Formula & Symmetry & lab value & Theory & Average volume per atom [Å³ per atom] \\
\hline
scandium nitride & P42/mnm, tetragonal & ScN (Fm-3m): volume 10.94 Å³/atom (diffraction) & PBEsol & 14.5 \\